AgGa(SO4)2 (C2/m), (001) surface
functional: r²SCAN
surface ionization energy: 6.01 eV

Ba6Bi4O (P4/mnc)
functional: HSE06
calculated bandgap: 0.27 eV

Ni5Y2P3 (#36)
functional: r²SCAN
ρλ along the worst axis: 79.1 ×10⁻¹⁶ Ω m²

ordered CaIr2Ge1.5Si0.5 (#115)
functional: HSE06
calculated bandgap: 0.00 eV

amorphous Zr51Si23B14Ni12 alloy
functional: r²SCAN
remark: a learned potential made the glass
dens.: 6.017 g/cm^3
energy of formation ΔE_f: -0.516 eV per atom

F-43m AlAs(100) on I-42d ZnSnP2(100), fit 2
functional: HSE06
remark: not checked against measurements
VBM of AlAs relative to ZnSnP2: -0.17 eV
CBM of AlAs relative to ZnSnP2: 0.09 eV

RhZr6N (#2)
functional: r²SCAN
ε″ (interband, 3 eV): 15
ε″ (interband, 5 eV): 8.1

IrMg2Sc (#63)
functional: r²SCAN
EFG tensor eigenvalue V_zz for Sc: 5.92 ×10²¹ V/m²
asymmetry parameter η of the Sc EFG tensor: 0.67
unsigned quadrupole coupling constant (QCC) of Sc: 31.5 MHz
highest NQR transition frequency for Sc: 6.44 MHz
EFG tensor eigenvalue V_zz for Mg: -1.79 ×10²¹ V/m²
asymmetry parameter η of the Mg EFG tensor: 0.91

B6P (#166), V_P defect, at the defect's most favorable μ limit
functional: r2SCAN with HSE06 band edges
formation energy for E_F in the middle of the band gap: 4.01 eV

HgTe0.114S0.886 (#216), random solid solution
functional: r2SCAN+rVV10
⟨d_NN(Hg–Te)⟩: 2.79 Å
⟨d_NN(Hg–S)⟩: 2.56 Å

amorphous Ta57Hf29Al14 oxide
functional: r2SCAN+rVV10
remark: a learned potential made the glass
dens.: 7.664 g/cm^3
Young's modulus of elasticity: 108.911 GPa
mean coordination of the cations: 5.715
average distance between bonded atoms: 1.994 Å
energy of formation ΔE_f: -3.226 eV per atom

CoOF (P41212)
functional: r²SCAN
remark: not the ground state
net magnetization: 0.69 μB/atom

SnO2 (#61)
functional: HSE06
volume: 12.6 A^3/atom
experimental value: SnO2 (P42/mnm): volume 11.92 Å³/atom (diffraction)

Rh3Ni3Ta2 (#47)
functional: r²SCAN
smallest nickel–nickel separation d_min: 2.63 Å
Ni–Rh nearest-neighbor distance: 2.63 Å
Ta–Rh nearest-neighbor distance: 2.63 Å

Ga8Rh4Sc3 (#225)
functional: r²SCAN
⟨V_Bader⟩(Sc): 10.6 Å3
⟨V_Bader⟩(Rh): 20.3 Å3
⟨V_Bader⟩(Ga): 15.3 Å3

GaHf (#141)
functional: r²SCAN
shear elastic modulus: 87.2 GPa
Young's modulus of elasticity: 215 GPa
Poisson's ratio (μ): 0.23
crystallographic density D_x: 11.2 g/cm^3
bulk modulus (K): 133 GPa
universal anisotropy index (5G_V/G_R + K_V/K_R − 6): 0.51

CuLaOTe (#129)
functional: LAK
lattice constant a: 4.228 Å
unit cell dimension c: 9.638 Å
experimental value: a = 4.181, c = 9.344 Å

Ba3SbP (#65)
functional: r2SCAN+rVV10
mean Bader effective charge Q_B of Ba: 1.27 e
mean Bader effective charge Q_B of Sb: -1.87 e
mean Bader effective charge Q_B of P: -1.92 e

Co3Cs2S4 (#72)
functional: r²SCAN
5p orbital population per Cs atom (occupied states): 6.0
occupied Cs 5p band centre relative to the VBM: -9.01 eV
3d orbital population per Co atom (occupied states): 7.5
occupied Co 3d band centre relative to the VBM: -2.49 eV
3p orbital population per S atom (occupied states): 5.0
occupied S 3p band centre relative to the VBM: -3.24 eV

Rh17Ge22 (#122)
functional: r²SCAN
volume: 16.0 A^3/atom

zircon-type YAsO4 (#141)
functional: r2SCAN shifted to the HSE06 gap
RI (long-wavelength limit): 1.79
ε_inf: 3.20
n at 589 nm: 1.81
optical anisotropy Δn in the long-wavelength limit: 0.091
Δn at 589 nm: 0.094
Abbe number (ν_d): 57

InZn2F8 (#2)
functional: r2SCAN+rVV10
stiffness coefficient c44: 19.3 GPa
stiffness coefficient c55: 24.3 GPa
stiffness coefficient c66: 13.4 GPa
stiffness coefficient c14: 1.5 GPa
stiffness coefficient c15: 7.8 GPa
stiffness coefficient c16: -0.9 GPa

BaSrAg2S2F2 (P4mm)
functional: r²SCAN
pressure coefficient of the band gap dE_g/dP: 41.1 meV/GPa
calculated volume deformation potential of the band gap a_V: -2.49 eV
calculated a_V (lowest direct gap): -2.49 eV
bulk modulus (K): 60.6 GPa

YKF4 (#144)
functional: r2SCAN shifted to the HSE06 gap
real part of the refractive index at 589 nm with the electric field perpendicular to c: 1.45
refractive index for 589 nm light polarised parallel to the c-axis: 1.44